First-principles data

CoPO (P213) | PET-OMAD-S (machine-learned potential) | polycrystalline longitudinal sound velocity 7.596 km s⁻¹ | polycrystalline transverse sound velocity 4.262 km s⁻¹ | Debye temperature (elastic) 651.7 K
Al$_2$BiBO$_6$ (C2/c) | DFT (r2SCAN) | nearest-neighbour bond length d(B–O) 1.45 Å | nearest-neighbour bond length d(Al–O) 1.74 Å | nearest-neighbour bond length d(Bi–O) 2.31 Å
Sn$_2$Au$_2$Ba (I4/mmm), constrained to the BaAu$_2$Ga$_2$ lattice | SOGGA | electronic DOS in a window of about ±0.2 eV centered on the Fermi energy 0.396 states/eV per atom
CsEuI2Cl (P4/mbm) | r2SCAN+rVV10 | computed minimum direct energy gap 1.14 eV | computed electronic band gap E$_g$ with SOC included 0.96 eV
AgCsCl$_2$ (Cmcm) | hybrid DFT (HSE06) | computed minimum direct energy gap 4.25 eV | computed electronic band gap E$_g$ with SOC included 3.77 eV; vs experimental value: optical gap 4.17 eV (powder, UV-vis spectrum)
In$_4$Sr$_9$ (I4/m) | DFT (r2SCAN) | logarithmic volume derivative of the magnetic moment 4.33 | bulk modulus (K) 21.7 GPa
AlSbO4 (Cmmm) | DFT (r2SCAN) | electron–LO-phonon coupling constant α$_e$ 1.25 | polaron binding energy for electrons 112 meV | electron polaron mass 0.40 m_e | hole Fröhlich coupling constant 2.57 | polaron binding energy for holes 235 meV | polaron effective mass m$_p$* (holes) 2.3 m_e
GaCu$_3$Zr$_2$ (R-3m) | DFT (PBEsol) | softest optical mode frequency at q = 0 (negative if unstable) 112.6 cm-1
V$_2$Ta$_2$CN$_3$ (Pm) | DFT (r2SCAN) | density 10.88 g cm⁻³ | ⟨d$_{NN}$⟩ 2.108 Å | unit-cell parameter a 5.518 Å | b lattice parameter 2.884 Å | unit-cell parameter c 5.673 Å | conventional-cell β 118.9 deg
cubic TaC(100) contact to orthorhombic BaH$_2$(011) | r2SCAN+rVV10 with HSE06 band edges (remark: this method failed a lab check: a barrier's change between two metals on one substrate) | p-type barrier height 3.22 eV
LiIO3 (P63) | DFT (r2SCAN) | static ε$_r$ 7.6; vs experimental value: static permittivity 6.6 (for longitudinal-wave transducer element)
Rh$_3$Y$_7$ (P6$_3$mc), $\mathrm{Zr_{Y}}$ center (site 1 of 3), 1 out of 28 | r2SCAN+SOC | electronic DOS in a window of about ±0.4 eV centered on the Fermi energy 1.057 states/eV per atom